| Formula | Space group | System | Method | Remark | Highest-frequency Γ mode without LO–TO splitting [cm-1] | experiment |
|---|---|---|---|---|---|---|
| monoclinic GaSr₂GeN | #11 | - | DFT-r2SCAN | without LO-TO splitting | 633 | - |
| Ag2HgGeSe2Te2 | Fmm2 | +1.5% uniaxial strain along [100] | SG4 | without LO-TO splitting | 237 | - |
| Ti2Ni3Al | P4/mmm | on the lattice of Ti2Ru3Al | HISS | without LO-TO splitting | 278 | - |
| ε1-Cu3Ge | Pmmn | -1.5% uniaxial strain along [001], other dimensions held | MACE-MPA-0 (machine-learned potential) | without LO-TO splitting | 217 | - |
| orthorhombic GaTiSi | #63 | - | DFT-PBEsol | without LO-TO splitting | 400 | - |
| Mn2Cd5Ga | Pbam | - | DFT-PBEsol | without LO-TO splitting | 176 | - |
| monoclinic Nb₃SeTe₈ | #12 | +1.12% [100]/[010] shear strain | rVV10 | without LO-TO splitting | 223 | - |
| Ti5Co6Cu | Immm | - | DFT-PBEsol | without LO-TO splitting | 317 | - |
| rocksalt mercury(II) telluride | #225 | - | r2SCAN+rVV10 | has imaginary modes; without LO-TO splitting | 87 | HgTe (zinc blende, F-43m): highest zone-centre phonon = 116 cm⁻¹ (film, 1.5 K, resonant Raman scattering) |
| CaRu2GeAs | I4mm | +1% biaxial strain in the (100) plane | DFT-HSE06 | without LO-TO splitting | 292 | - |
| NaAgSe | Cmme | - | DFT-PBEsol | without LO-TO splitting | 248 | - |
| monoclinic ScYLi₂S₄ | #10 | - | DFT-PBEsol | without LO-TO splitting | 339 | - |
| 18R-zinc monosulfide | #160 | - | DFT-PBEsol | without LO-TO splitting | 338 | ZnS (F-43m): highest zone-centre phonon = 277 cm⁻¹ (Raman scattering at room temperature) |
| monoclinic Ta₂La₅O₁₂ | #12 | - | DFT-r2SCAN | without LO-TO splitting | 725 | - |
| rhombohedral Zn₅S₂Se₃ | #166 | - | DFT-PBEsol | without LO-TO splitting | 268 | - |
| tetragonal Ga₄NAs₂Sb | #121 | P = 0.5 GPa | DFT-HSE06 | without LO-TO splitting | 541 | - |
| tetragonal WZrBa₂O₆ | #139 | - | r2SCAN+U | has imaginary modes; without LO-TO splitting | 793 | - |
| tetragonal Sn₂Sc | #141 | - | DFT-r2SCAN | without LO-TO splitting | 222 | - |
| rhombohedral ZnAuNiY | #160 | (0001) biaxial strain, ε = +0.75% | DFT-HSE06 | without LO-TO splitting | 193 | - |
| monoclinic AgCsO₂ | #15 | - | SevenNet-l3i5+D3(BJ) (machine-learned potential) | without LO-TO splitting | 571 | - |
| gamma-CsPbI3 | Pnma | -1.6% uniaxial strain along [100] | DFT-r2SCAN | without LO-TO splitting | 116 | - |
| Pd5In | P-6m2 | - | PET-MAD-S 1.6 (machine-learned potential) | without LO-TO splitting | 222 | - |
| B-ditantalum pentoxide | #15 | - | DFT-r2SCAN | without LO-TO splitting | 959 | - |
| LuScAs2O8 | I-4m2 | - | DFT-r2SCAN | without LO-TO splitting | 915 | - |